Simulation summary

[r2SCAN meta-GGA] rhombohedral Hg4Se2Te5Zn3 [R3m, no. 160], +0.8% isotropic strain within the (11-20) plane: lattice constant a = 4.440 Å, c = 76.88 Å, D_calc = 6.865 g/cm3, mean nearest-neighbour distance = 2.664 Å, shortest center-to-vertex distance in the Te coordination polyhedron = 2.648 Å, distance from tellurium to the furthest atom in its first coordination sphere = 2.842 Å
[r2SCAN meta-GGA] TiNb2AlC2 [P3m1]: lattice constant a = 3.111 Å, c = 18.86 Å, D_calc = 5.981 g/cm3, mean nearest-neighbour distance = 2.275 Å
[r2SCAN meta-GGA] Ga3Al2P4Sb [R3m], -0.75% biaxial strain in the (11-20) plane: lattice constant a = 3.937 Å, c = 48.16 Å, D_calc = 3.898 g/cm3, mean nearest-neighbour distance = 2.373 Å, shortest center-to-vertex distance in the Ga coordination polyhedron = 2.339 Å, distance from gallium to the furthest atom in its first coordination sphere = 2.622 Å
[r2SCAN+D3] alpha-BeH2 [Ibam, no. 72]: lattice constant a = 4.031 Å, length of lattice vector b = 8.855 Å, c = 7.572 Å [experiment: a = 4.16, b = 9.082, c = 7.707 Å (diffraction, on the paper's own axes)]